YSc2N3 (space group Immm) by DFT-r2SCAN → isochoric heat capacity (50 K) 9.0 J/(mol K), isochoric heat capacity (100 K) 42.0 J/(mol K), isochoric heat capacity (200 K) 93.6 J/(mol K), isochoric heat capacity (298 K) 118.2 J/(mol K), isochoric heat capacity (600 K) 140.4 J/(mol K), isochoric heat capacity (1000 K) 146.4 J/(mol K)
NbAs (space group P4/nmm) by PBEsol+DMFT → electronic heat capacity coefficient γ 2.266 mJ/(mol K²); vs experiment: NbAs (I41md): Sommerfeld coefficient = 0.09 mJ/(mol K²) (below 7 K, by thermal relaxation calorimetry, on three single crystals together)
MoAs (space group P-6m2), at the lattice parameters of MoP by PBEsol+DMFT → electronic heat capacity coefficient γ 2.058 mJ/(mol K²)
CuAsTeO6 (space group P-31c) by r2SCAN+U → energy above hull 91 meV/atom, states at Fermi level 0.03 per eV per atom, unenhanced Sommerfeld coefficient 0.63 mJ/(mol K²), density 5.84 g/cm³, formation energy with spin-orbit coupling -1.073 eV/atom
Hf2CrPt (space group P4/mmm) by DFT-r2SCAN → energy above hull 126 meV/atom, cohesive energy 5.98 eV/atom, states at Fermi level 0.63 per eV per atom, unenhanced Sommerfeld coefficient 5.92 mJ/(mol K²), density 14.54 g/cm³, formation energy with spin-orbit coupling -0.509 eV/atom
MgSnN2 (space group R-3m) by r2SCAN, harmonic → ratio of the lowest phonon gap's upper edge to its lower (1 if there is no gap) by r2SCAN 1, zero-point energy by r2SCAN 67.1 meV per atom, vibrational entropy at 298 K by r2SCAN 69.2 J/(mol K)
TiRuAl2 (space group P-6m2) by DFT-PBEsol → entropy at 298.15 K 103.08 J/(mol K)
MgRhPtSn (space group I-4m2) by DFT-r2SCAN → energy above hull 59 meV/atom, cohesive energy 4.68 eV/atom, states at Fermi level 0.26 per eV per atom, unenhanced Sommerfeld coefficient 2.44 mJ/(mol K²), density 11.37 g/cm³, formation energy with spin-orbit coupling -0.635 eV/atom
SrSO4 (space group I41/amd) by PET-OMAD-S (machine-learned potential) → lowest optical phonon at the zone centre (negative if imaginary) 74.24 cm⁻¹, mean linear thermal expansion coefficient at 300 K 10.82 10⁻⁶/K, thermal expansion coefficient across the c axis at 300 K 10.52 10⁻⁶/K, thermal expansion coefficient along the c axis at 300 K 11.43 10⁻⁶/K, mean Grüneisen parameter at 300 K 1.001, heat capacity at constant pressure at 300 K 102.90 J/(mol K); vs experiment: SrSO4 (Pnma): heat capacity = 26.2 cal/(mol K) (293 to 369 K)
Pd8As2Se (space group C2/m) by DFT-r2SCAN → energy above hull 46 meV/atom, cohesive energy 4.03 eV/atom, states at Fermi level 0.53 per eV per atom, unenhanced Sommerfeld coefficient 13.8 mJ/(mol K²), density 10.39 g/cm³
spinel CdCr2S4 by DFT-r2SCAN → isochoric heat capacity (50 K) 28.7 J/(mol K), isochoric heat capacity (100 K) 77.7 J/(mol K), isochoric heat capacity (200 K) 135.1 J/(mol K), isochoric heat capacity (298 K) 154.7 J/(mol K), isochoric heat capacity (600 K) 169.4 J/(mol K), isochoric heat capacity (1000 K) 172.9 J/(mol K); vs experiment: heat capacity = 38.07 cal/(mol K) (spinel, 298.15 K, Cp)
CrIr3 (space group Pm-3m), +0.75% shear strain between [110] and [001] by PBEsol+DMFT → electronic heat capacity coefficient γ 16.188 mJ/(mol K²)
SrCa8Rh2 (space group C2/m) by DFT-r2SCAN → energy above hull 96 meV/atom, cohesive energy 2.80 eV/atom, states at Fermi level 0.72 per eV per atom, unenhanced Sommerfeld coefficient 18.7 mJ/(mol K²), density 2.53 g/cm³
Hf2Ti4Ge3N3 (space group C2/c) by DFT-r2SCAN → energy above hull 75 meV/atom, cohesive energy 6.05 eV/atom, states at Fermi level 0.48 per eV per atom, unenhanced Sommerfeld coefficient 13.6 mJ/(mol K²), density 8.27 g/cm³, formation energy with spin-orbit coupling -1.259 eV/atom
CrP (space group I41md) by PBEsol+DMFT → electronic heat capacity coefficient γ 6.846 mJ/(mol K²)
HgAsF4 (space group P-1) by r2SCAN+rVV10, harmonic, at constant volume → harmonic heat capacity at 298 K by r2SCAN 129.0 J/(mol K)